Calculated properties

Task: estimate the r²SCAN result for rhombohedral Ti3MnCo4 (space group R-3m, #166).
Answer: formation energy relative to the convex hull 0.0 meV per atom, cohesive energy 4.93 eV atom⁻¹, D(EF) 0.40 per eV per atom, band-structure Sommerfeld coefficient γ_band 7.52 mJ/(mol K²) and density ρ 6.97 g/cc

Task: estimate the r²SCAN result for Sc3Pd2Ga4 (space group C2/m).
Answer: formation energy relative to the convex hull 29 meV per atom, cohesive energy 4.33 eV atom⁻¹, D(EF) 0.32 per eV per atom, band-structure Sommerfeld coefficient γ_band 6.84 mJ/(mol K²) and density ρ 6.67 g/cc

Q: What does r²SCAN give for zinc-blende BP (space group F-43m)?
A: The vib. entropy (50 K) is 0.2 J/(mol K), the vib. entropy (100 K) is 1.8 J/(mol K), the vib. entropy (200 K) is 9.8 J/(mol K), the vib. entropy (298 K) is 19.2 J/(mol K), the vib. entropy (600 K) is 44.8 J/(mol K) and the vib. entropy (1000 K) is 67.8 J/(mol K).
Experimentally, it has a standard entropy of 27 J/(mol K).

Q: What does PBEsol+DMFT give for cubic Ni4GaGe3 (space group Im-3m, #229)?
A: The electronic specific heat coefficient is 8.592 mJ/(mol K²).

Task: estimate the PBEsol result for hexagonal VSe (space group P-6m2, #187).
Answer: third-law entropy at 298.15 K 52.94 J/(mol K)

Task: estimate the r²SCAN result for rhombohedral ZrCo12B6 (space group R-3m, #166).
Answer: formation energy relative to the convex hull 91 meV per atom, cohesive energy 5.44 eV atom⁻¹, D(EF) 0.63 per eV per atom, band-structure Sommerfeld coefficient γ_band 28.3 mJ/(mol K²) and density ρ 7.91 g/cc

Q: What does r²SCAN give for orthorhombic LaMn2PN (space group Cmcm, #63)?
A: The formation energy relative to the convex hull is 0.0 meV per atom, the cohesive energy is 4.81 eV atom⁻¹, the D(EF) is 0.42 per eV per atom, the band-structure Sommerfeld coefficient γ_band is 4.90 mJ/(mol K²) and the density ρ is 6.27 g/cc.

Task: estimate the r²SCAN result for Nb11Mo (space group Cmmm).
Answer: formation energy relative to the convex hull 7 meV per atom, cohesive energy 6.38 eV atom⁻¹, D(EF) 1.31 per eV per atom, band-structure Sommerfeld coefficient γ_band 37.1 mJ/(mol K²) and density ρ 8.70 g/cc

Task: estimate the r2SCAN+rVV10 result for Ba2Ca2Sb2F (space group I4/mmm).
Answer: formation energy relative to the convex hull 21 meV per atom, cohesive energy 4.05 eV atom⁻¹, D(EF) 0.52 per eV per atom, band-structure Sommerfeld coefficient γ_band 8.47 mJ/(mol K²), density ρ 4.78 g/cc and ΔHf (incl. SOC) -1.860 eV atom⁻¹

Task: estimate the PBEsol+DMFT result for monoclinic RuO2 (space group C2/m, #12) (+0.5% biaxial strain in the (001) plane).
Answer: electronic specific heat coefficient 7.656 mJ/(mol K²)
As measured, RuO2 (P42/mnm) has a Sommerfeld coefficient of 5.13 mJ/(mol K²) (from 1.1 to 10 K, from the heat capacity, on a single crystal).

Q: What does r²SCAN give for orthorhombic LaRu (space group Pnma, #62)?
A: The formation energy relative to the convex hull is 77 meV per atom, the cohesive energy is 5.28 eV atom⁻¹, the D(EF) is 0.52 per eV per atom, the band-structure Sommerfeld coefficient γ_band is 2.44 mJ/(mol K²) and the density ρ is 7.77 g/cc.

Task: estimate the PBEsol+DMFT result for MoPt4 (space group I4/mmm).
Answer: electronic specific heat coefficient 10.510 mJ/(mol K²)